Simulation summary

| formula | symmetry | case | observed | functional | result |
|---|---|---|---|---|---|
| Cm ScAl3N4(010) [wurtzite (11-20)] on I4/mmm Bi2O2Se(112) | - | - | - | r2SCAN+rVV10 with HSE06 band edges | valence offset (film less substrate) -0.897 eV; conduction offset (film less substrate) 3.19 eV |
| Ga2SbAs | I-42d | Ga vacancy, in the growth that favours it most | - | r2SCAN+rVV10 with HSE06 band edges | formation energy with Fermi level at valence band top (charge -2) 3.11 eV; formation energy with Fermi level at valence band top (charge -3) 3.72 eV |
| pyrochlore calcium pyrotantalate | - | - | - | the study of doping limits (r2SCAN, against HSE06's band edges) | n-type doping limit below the conduction-band bottom 0.30 eV; p-type doping limit above the valence-band top 0.74 eV |
| monoclinic Cu2CdSnSeS3 | Cm | electron carriers | - | HSE06 + SOC | highest power factor over relaxation time (300 K) 1.4 ×10¹⁰ W/(m K² s); highest power factor over relaxation time (600 K) 3.9 ×10¹⁰ W/(m K² s); highest power factor over relaxation time (900 K) 7.8 ×10¹⁰ W/(m K² s) |
| hexagonal Zr2NiP2 | P63/mmc | (10-10) face, non-spin-polarized | - | r²SCAN | work function 4.15 eV |
| tetragonal BaMnFeP2 | I-4m2 | - | - | r²SCAN | magnetisation 0.11 T; spin polarisation at Fermi level 88 % |
| tetragonal BaMgAu2Ga | I-4m2 | - | - | r²SCAN | bulk modulus 56 GPa |
| cubic antimony trioxide (Sb2O3) | Fd-3m | - | Sb2O3 (Pccn): band gap = 3.32 eV (powder, UV-Vis diffuse reflectance) | B3LYP | calculated least direct gap 5.14 eV |
| monoclinic CdZn2Se3 | Cc | at 300 kelvin | - | r2SCAN+rVV10 | lattice thermal conductivity within one 100 nm grain (a) 2.9 W/(m K); lattice thermal conductivity within one 100 nm grain (b) 2.5 W/(m K); lattice thermal conductivity within one 100 nm grain (c) 2.8 W/(m K) |
| rhombohedral LaCu2Al | R-3m | - | - | r²SCAN | colour CIELAB (L*) 78; colour CIELAB (a*) 5; colour CIELAB (b*) 6; colour CIELAB (C*) 8 |
| tetragonal CsInSnI4 | I4mm | - | - | r2SCAN+rVV10 | electron mass (in the ab plane) 0.14 m_e; electron mass (along c) 7.4 m_e |
| BaAuSF | Cmme | interstitial H | - | r2SCAN with HSE06 band edges | emission width at 300 K (hole capture at charge 0) 0.34 eV |